Q: What volume of the conventional unit cell has been measured for Na2KSb (DO3 type, cubic, Fm-3m, Z = 4)?
A: 460.7 Å³, or 28.80 Å³ per atom.

Q: What volume of the conventional unit cell has been measured for Ce(SiPd)2 (I4/mmm, Z = 2, 293 K, neutron powder diffraction)?
A: 177.7 Å³, or 17.77 Å³ per atom.

Q: What volume of the conventional unit cell has been measured for RbTeF5 (Pnma, Z = 8, diffraction)?
A: 1009 Å³, or 18.03 Å³ per atom.

Q: What volume of the conventional unit cell has been measured for CsPrZnTe3 (Cmcm, 24 atoms per cell, 153 K, diffraction)?
A: 891.6 Å³, or 37.15 Å³ per atom.

Task: give the experimental result for Ta3Si (Ti3P type, P42/n, Z = 8).
Answer: volume of the conventional unit cell 536.8 Å³, or 16.78 Å³ per atom

Q: What volume of the conventional unit cell has been measured for Na2USiO6 (I41/acd, 160 atoms per cell, diffraction)?
A: 2164 Å³, or 13.52 Å³ per atom.

Q: What volume of the conventional unit cell has been measured for Gd2Zr2O7 (pyrochlore, Fd-3m, Z = 8, powder, 1373 K, approximate, high-temperature XRD)?
A: 1208 Å³, or 13.73 Å³ per atom.

Task: give the experimental result for CrHO2 (R3m, hexagonal axes, Z = 3, 300 K, diffraction).
Answer: volume of the conventional unit cell 102.8 Å³, or 8.56 Å³ per atom

Q: What volume of the conventional unit cell has been measured for C10H4F3O3 (P-1, 40 atoms per cell, 150 K, diffraction)?
A: 457.7 Å³, or 11.44 Å³ per atom.

Q: What volume of the conventional unit cell has been measured for TmTe (Fm-3m, Z = 4, diffraction)?
A: 220.6 Å³, or 27.57 Å³ per atom.

Task: give the experimental result for CuInCr4Se8 (cubic breathing-pyrochlore spinel, Cu/In ordered, F-43m, 56 atoms per cell, 150 K, neutron powder diffraction).
Answer: volume of the conventional unit cell 1176 Å³, or 21.00 Å³ per atom

Q: What volume of the conventional unit cell has been measured for Sr5As3H (P63/mcm, 18 atoms per cell)?
A: 502.8 Å³, or 27.93 Å³ per atom.

Task: give the experimental result for RbFeF3 (cubic perovskite, Pm-3m, 5 atoms per cell).
Answer: volume of the conventional unit cell 72.62 Å³, or 14.52 Å³ per atom

Q: What volume of the conventional unit cell has been measured for Cs2ZnBr4 (Pnma, 28 atoms per cell, diffraction)?
A: 1071 Å³, or 38.24 Å³ per atom.

Q: What volume of the conventional unit cell has been measured for H5C4SN3 (P21/c, 52 atoms per cell, 150 K, diffraction)?
A: 580.6 Å³, or 11.17 Å³ per atom.

Task: give the experimental result for EuCd2P2 (trigonal CaAl2Si2-type, P-3m1, Z = 1, 298 K, XRD).
Answer: volume of the conventional unit cell 116.3 Å³, or 23.25 Å³ per atom

Task: give the experimental result for Os3Th7 (D10_2, P63mc, 20 atoms per cell).
Answer: volume of the conventional unit cell 546.5 Å³, or 27.32 Å³ per atom

Q: What volume of the conventional unit cell has been measured for Li2BPt3 (P4332, 24 atoms per cell, diffraction)?
A: 308.3 Å³, or 12.84 Å³ per atom.

Q: What volume of the conventional unit cell has been measured for Ba3ZnTa2O9 (1:2 ordered hexagonal perovskite, P-3m1, Z = 1)?
A: 205 Å³, or 13.67 Å³ per atom.

Q: What volume of the conventional unit cell has been measured for Mg2SiO4 (spinel, Fd-3m, Z = 8)?
A: 527.9 Å³, or 9.43 Å³ per atom.

Q: What volume of the conventional unit cell has been measured for Hg2IO (C2/c, 32 atoms per cell, diffraction)?
A: 806.6 Å³, or 25.21 Å³ per atom.

Q: What volume of the conventional unit cell has been measured for Co2MnSi (L21 full Heusler, Fm-3m, Z = 4)?
A: 180.9 Å³, or 11.31 Å³ per atom.

Q: What volume of the conventional unit cell has been measured for P2Os (Pnnm, Z = 2, 120 K, diffraction)?
A: 86.73 Å³, or 14.45 Å³ per atom.

Q: What volume of the conventional unit cell has been measured for NaIn (Fd-3m, 16 atoms per cell, diffraction)?
A: 394.2 Å³, or 24.63 Å³ per atom.